First-principles data

At the r2SCAN+rVV10 level, sodium mercury fluoride (NaHg2F6) (space group C2/m) shows a volume of 16.0 Å³/atom. According to DFT (PBEsol), Ge9C (space group R3m) (-1.6% [0001] uniaxial strain) has a volume of 20.5 Å³/atom. According to HSE06 hybrid DFT, Cs2K4I5Br (space group Amm2) has a volume of 49.8 Å³/atom. According to r2SCAN+rVV10, C3H5BrCuN3S (space group P21/c) has a volume of 12.2 Å³/atom. As measured, C3H5BrCuN3S (P21/c) has a volume of 12.52 Å³/atom (100 K, diffraction). According to DFT (PBEsol), rubidium lithium zinc sulfide (RbLiZnS2) (space group C2/c) has a volume of 21.8 Å³/atom. According to EAM (force field), WMo2 intermetallic (space group P4/nmm) has a volume of 15.8 Å³/atom. At the r2SCAN+rVV10 level, KAgTeI6 (space group P312) shows a volume of 42.0 Å³/atom. According to DFT (PBEsol), Sc3O (space group R-3c) has a volume of 17.2 Å³/atom. According to r2SCAN meta-GGA, Ti4InSn intermetallic (space group C2/m) has a volume of 18.3 Å³/atom. At the r2SCAN meta-GGA level, strontium bismuth manganese sulfide (Sr2BiMnS5) (space group Cmc21) shows a volume of 24.6 Å³/atom. According to r2SCAN+rVV10, strontium copper germanide (SrCuGe3) (space group I4mm) has a volume of 19.7 Å³/atom. According to r2SCAN meta-GGA, Zr2Ti3Rh intermetallic (space group R-3m) has a volume of 18.3 Å³/atom. According to r2SCAN+rVV10, La4Ge2Bi (space group I-42d) has a volume of 30.8 Å³/atom. At the r2SCAN meta-GGA level, cesium rubidium bromide (CsRbBr2) (space group P-6m2) ((1+1) SL) shows a volume of 44.9 Å³/atom. According to r2SCAN meta-GGA, La3Ni6Al2 intermetallic (space group Im-3m) has a volume of 17.4 Å³/atom. At the r2SCAN meta-GGA level, TlBaTiNbO6 (space group R3m) shows a volume of 13.5 Å³/atom.